* monoclinic HfO2 in No. 14, substitutional tin impurity at the hafnium site complexed with a substitutional sulfur impurity at the oxygen site: DFT-r2SCAN (remark: a level of S_O–Sn_Hf may be missing) metastable (+5/+4) defect level above the top of the valence band -0.35 eV, metastable (+4/+3) defect level above the top of the valence band 1.19 eV, metastable (+3/+2) defect level above the top of the valence band 0.28 eV, metastable (+2/+1) defect level above the top of the valence band 1.47 eV, metastable (+1/0) defect level above the top of the valence band 0.57 eV, metastable (0/-1) defect level above the top of the valence band 4.10 eV
* RbK2LaBr6 in No. 146, -0.5% isotropic strain within the (0001) plane: HSE06+BSE (remark: doubtful) exciton binding energy (lowest direct state) 2.024 eV, lowest dipole-allowed exciton energy 3.823 eV, refractive index at λ = 589 nm from the Bethe–Salpeter equation 1.798
* C17H11N3O3 in No. 4: r²SCAN+rVV10 calculated direct gap Eg^dir 1.83 eV
* Cu2In in No. 63, +0.5% isotropic strain within the (001) plane: DFT-r2SCAN (remark: without LO-TO splitting) highest-frequency Γ mode without LO–TO splitting 218 1/cm
* K2NaNiF6 in No. 139: r²SCAN+U and HSE06 frequency ω of the strongest infrared-active mode 491 1/cm, integrated IR intensity (strongest peak) 630 km/mol, ΣI_IR 1625 km/mol, wavenumber of the highest-lying longitudinal polar phonon 685 1/cm
* Ca2AgZn in No. 123: DFT-r2SCAN Ca–Ag nearest-neighbor distance 3.18 angstrom, Ca–Zn nearest-neighbor distance 3.18 angstrom
* MgZr2Zn2 in No. 65: DFT-r2SCAN DOS(EF) 0.72 per eV per atom
* a-HfO2–largely disordered Zr3Ir interface, interfacial oxygen 7 nm⁻²: DFT-r2SCAN (remark: a learned potential made the glass; this method failed its lab check) EWF 3.467 eV
* A15 Ti3Ir in Pm-3n: DFT-r2SCAN cohesion energy 5.89 eV atom⁻¹
* Au3Pd4 in No. 139: DFT-PBEsol volume 15.7 Å³ per atom
* akimotoite (MgSiO3) in R-3, -0.75% uniaxial strain along [1-100]: DFT-r2SCAN (remark: without LO-TO splitting) highest-frequency Γ mode without LO–TO splitting 802 1/cm [measured: unstrained MgSiO3 (R-3): highest zone-centre phonon = 802 cm⁻¹ (powder, 293 K, Raman spectroscopy)]
* KY(SeO3)2 in No. 62: DFT-r2SCAN conduction-band density-of-states effective mass 10 mₑ, effective conduction band density of states (300 K) 8.3e+20 cm^-3, gap to the next-higher conduction band 0.00 eV, effective mass of holes 2.6 mₑ, m*_DOS,h 3.3 mₑ, effective density of states in the valence band at 300 K 1.5e+20 cm^-3
* Mn3IrGe in No. 198, dilute-limit As incorporation: DFT-r2SCAN (remark: it replaces Ge) solution energy referenced to the solute chemical potential at saturation 0.83 eV, solute-induced volume change 0.4 Å³ per solute atom
* C12H15ClN2OS in No. 2: r²SCAN+rVV10 energy above the ground-state hull 232 meV/atom, cohesive energy of the solid 4.63 eV atom⁻¹, volumetric mass density 1.42 g/cc
* P63/mmc Zr(10-11) on Fm-3m PbSe(100): r²SCAN+rVV10 shortest nearest-neighbour distance across the interface 2.63 angstrom, dipole-induced potential shift at the interface -0.539 eV
* scheelite CaCrO4: r²SCAN + SOC r2SCAN Eg w/ SOC 2.45 eV
* fluorite-type PtIn2: DFT-HSE06 calculated band gap Eg 0.00 eV
* Sn2MgO3 in No. 31, +1% isotropic strain within the (001) plane: BLYP (remark: doubtful) average electron effective mass 0.54 mₑ
* LaIn4AgS8 in No. 160: PET-OMAD-S (machine-learned potential) G_Hill 13.46 GPa, modulus of elasticity (Hill average) 37.69 GPa, maximum phonon frequency at Γ (simulation cell) 335.9 1/cm, E_mix (ref. La5AgS8 and In5AgS8, both F-43m) 38.30 meV/atom, Poisson's ratio (Voigt–Reuss–Hill average) 0.400, isotropic aggregate VP 4.097 km s⁻¹
* zircon-type LaVO4: r²SCAN with HSE06 band edges (remark: only lower bounds) n-type doping limit (E_CBM − EF) -0.92 eV
* NbCdI4 in C2/m, on the lattice of VCdI4: r²SCAN+D3(BJ) (remark: doubtful: the cells may be in different spin or electronic states, so their differences needn't come from the stated change) mean nearest-neighbour distance 2.858 angstrom, mean distance between the niobium site and the 6 closest atoms 2.864 angstrom
* YbNiSn in No. 62: DFT-r2SCAN ρλ figure of merit along the worst transport axis 27.1 ×10⁻¹⁶ Ω m²
* Ag2GeS3 in No. 9, +1% isotropic strain within the (010) plane: PET-OMAD-S (machine-learned potential) lowest zone-center optical phonon frequency (negative if imaginary) 28.95 1/cm
* Sc2MgAl in No. 123: DFT-r2SCAN ρλ figure of merit along the worst transport axis 19.9 ×10⁻¹⁶ Ω m²